Simulation summary

Formula; Symmetry; System; Functional; Result; measured
ThRh2; P63/mmc, #194; -; r2SCAN; "percent change in lattice parameter a per 1% change in volume 0.29; percent c-axis strain at 1% volumetric strain 0.42"; -
K2IrBr2F4; C2/m, #12; -; r2SCAN; "effective DOS N_v (T = 300 K) 9.8e+19 cm⁻³; VB1–VB2 splitting in the spin channel of the VBM 0.07 eV; absolute VBM↑–VBM↓ separation 0.19 eV"; -
2H-barium nickelate; -; -; r2SCAN; "energy above the hull (EAH) 0.0 meV/atom; crystal binding energy relative to isolated atoms 5.00 eV per atom; mass per unit volume 6.13 g/cm^3"; -
Mg2FeIr5B2; P4/mbm, #127; -; r2SCAN+rVV10; "mass per unit volume 14.19 g/cm^3; formation energy ΔE_cp relative to the most competing phases -51 meV/atom; crystal binding energy relative to isolated atoms 6.38 eV per atom; density of states at the Fermi level 0.27 per eV per atom"; -
β-silicon nitride; P63/m, #176; C incorporated on the Si sublattice; r2SCAN; "metastable transition level ε(0/−) measured from the VBM 3.55 eV; metastable transition level ε(−/2−) measured from the VBM 3.63 eV; metastable transition level ε(2−/3−) measured from the VBM 4.66 eV"; -
Y2MnNi3P4; P-4m2; -; r2SCAN; "mean net atomic charge of Y from Bader analysis 1.77 e; mean net atomic charge of Mn from Bader analysis 0.63 e; mean net atomic charge of Ni from Bader analysis -0.16 e; mean net atomic charge of P from Bader analysis -0.92 e"; -
ZrPdSb; Pnma, #62; -; r2SCAN; mean atomic volume 19.7 Å^3/atom; volume 19.17 Å³/atom (diffraction)
Co2HfIn; P4/mmm, #123; -; r2SCAN; "reflectance trough wavelength 740 nm; reflectivity at the dip 46 %"; -